First-principles data

Task: estimate the PET-OMAD-S (machine-learned potential) result for Ba4AsBiO [I4mm].
Answer: lowest q = 0 optical phonon frequency ν_opt (minus sign if imaginary) 36.72 cm⁻¹

Task: estimate the hybrid DFT (HSE06) result for monoclinic ZnWO4 (-1% uniaxial deformation along [010]).
Answer: lowest q = 0 optical phonon frequency ν_opt (minus sign if imaginary) 86.19 cm⁻¹

Q: What does PET-OMat-S (machine-learned potential) give for Sr2BN2I [R-3m]?
A: The lowest q = 0 optical phonon frequency ν_opt (minus sign if imaginary) is 45.80 cm⁻¹, the average lattice thermal conductivity at room temperature is 3.294 W m-1 K-1, the phonon thermal conductivity perpendicular to the c-axis at room temperature is 4.146 W m-1 K-1, the c-axis component of the lattice thermal conductivity tensor at room temperature is 1.589 W m-1 K-1 and the isotopically pure lattice thermal conductivity κ_pure at room temperature, averaged over x, y and z is 3.307 W m-1 K-1.

Q: What does PET-OMat-S (machine-learned potential) give for HfTiIn [P4/nmm] (on the lattice of HfZrIn)?
A: The lowest q = 0 optical phonon frequency ν_opt (minus sign if imaginary) is 71.76 cm⁻¹.

Task: estimate the DFT (r2SCAN) result for silver bismuth fluoride (AgBiF4) [I41/amd, #141].
Answer: lowest q = 0 optical phonon frequency ν_opt (minus sign if imaginary) 59.44 cm⁻¹

Task: estimate the DFT (PBEsol) result for Fe3Ga2Al intermetallic [P4/mmm, #123].
Answer: lowest q = 0 optical phonon frequency ν_opt (minus sign if imaginary) 140.5 cm⁻¹

Task: estimate the SevenNet-l3i5 (machine-learned potential) result for In2GeO [I-42d, #122].
Answer: lowest q = 0 optical phonon frequency ν_opt (minus sign if imaginary) 50.75 cm⁻¹

Q: What does PET-MAD-S 1.6 (machine-learned potential) give for MgZr2O5 [Cmcm]?
A: The lowest q = 0 optical phonon frequency ν_opt (minus sign if imaginary) is 85.44 cm⁻¹, the average lattice thermal conductivity at room temperature is 9.395 W m-1 K-1 and the isotopically pure lattice thermal conductivity κ_pure at room temperature, averaged over x, y and z is 9.476 W m-1 K-1.

Task: estimate the optB88-vdW result for In2AlGaAs2Sb2 [Pm, #6].
Answer: lowest q = 0 optical phonon frequency ν_opt (minus sign if imaginary) 36.01 cm⁻¹

Q: What does DFT (PBEsol) give for TiIrZn2 intermetallic [F-43m, #216]?
A: The lowest q = 0 optical phonon frequency ν_opt (minus sign if imaginary) is 119.5 cm⁻¹.

Task: estimate the vdW-DF2 result for barium lanthanum tantalum selenide (Ba2LaTaSe6) [R-3, #148].
Answer: lowest q = 0 optical phonon frequency ν_opt (minus sign if imaginary) 12.95 cm⁻¹

Task: estimate the DFT (PBEsol) result for Nb4Rh4Ga2BiSb [I-4].
Answer: lowest q = 0 optical phonon frequency ν_opt (minus sign if imaginary) 93.52 cm⁻¹

Task: estimate the DFT (PBEsol) result for Ta5Ru [Cmmm] (+3% uniaxial strain along [100]).
Answer: lowest q = 0 optical phonon frequency ν_opt (minus sign if imaginary) 104.2 cm⁻¹

Q: What does MACE-MPA-0 (machine-learned potential) give for MgBiO3 [R-3] (+2% biaxial strain in the (10-10) plane)?
A: The lowest q = 0 optical phonon frequency ν_opt (minus sign if imaginary) is 87.61 cm⁻¹.

Q: What does PET-MAD-S 1.6 (machine-learned potential) give for cesium cadmium arsenide (CsCdAs) [C2/m, #12] (remark: doubtful: it relaxed to a cell whose proportions differ from the given one's by over 8%)?
A: The lowest q = 0 optical phonon frequency ν_opt (minus sign if imaginary) is 33.44 cm⁻¹.

Task: estimate the DFT (PBEsol) result for scandium germanide (ScGe) [Cmcm, #63] ((001)-plane biaxial strain: +0.8%).
Answer: lowest q = 0 optical phonon frequency ν_opt (minus sign if imaginary) 111.2 cm⁻¹

Q: What does r2SCAN+D3(BJ) give for orthorhombic CdP2?
A: The lowest q = 0 optical phonon frequency ν_opt (minus sign if imaginary) is 56.88 cm⁻¹, the average high-frequency dielectric constant is 8.761 and the long-wavelength index of refraction (isotropic average) is 2.960.
In the lab, CdP2 (P43212) shows a refractive index of 3.422 (single crystal, at 632.8 nm, in the basal plane, 293 K). In the lab, CdP2 (tetragonal) shows an electronic permittivity of 7.7 (single crystal, along c, 300 K, infrared reflectivity oscillator fit).

Task: estimate the SevenNet-l3i5 (machine-learned potential) result for NiAu4In intermetallic [P4/mmm, #123] (using the NiAu4Ag cell parameters).
Answer: lowest q = 0 optical phonon frequency ν_opt (minus sign if imaginary) 33.96 cm⁻¹

Task: estimate the WC result for Tl2ZrCl4Br2 [C2/m, #12].
Answer: lowest q = 0 optical phonon frequency ν_opt (minus sign if imaginary) 25.83 cm⁻¹

Task: estimate the hybrid DFT (HSE06) result for scandium gallium nitride (ScGaN2) [Cm, #8] (+2% uniaxial deformation along [010]).
Answer: lowest q = 0 optical phonon frequency ν_opt (minus sign if imaginary) 137.7 cm⁻¹

Q: What does PET-OMat-S (machine-learned potential) give for CsRbZn2Bi2 intermetallic [P-3m1, #164]?
A: The lowest q = 0 optical phonon frequency ν_opt (minus sign if imaginary) is 24.42 cm⁻¹.

Task: estimate the DFT (r2SCAN) result for TiIr3 [Pm-3m] (on the lattice of TiNi3).
Answer: lowest q = 0 optical phonon frequency ν_opt (minus sign if imaginary) 206.8 cm⁻¹, dimensionless electron–phonon coupling λ_el-ph 0.273 and electron mean free path λ (300 K) 17.64 nm

Task: estimate the DFT (PBEsol) result for CdMg4SSe4 [I-4m2, #119].
Answer: lowest q = 0 optical phonon frequency ν_opt (minus sign if imaginary) 40.87 cm⁻¹

Q: What does DFT (PBEsol) give for Mn3FeNi2 [P4/mmm] (remark: doubtful: it relaxed to a cell whose proportions differ from the given one's by over 8%)?
A: The lowest q = 0 optical phonon frequency ν_opt (minus sign if imaginary) is 147.0 cm⁻¹.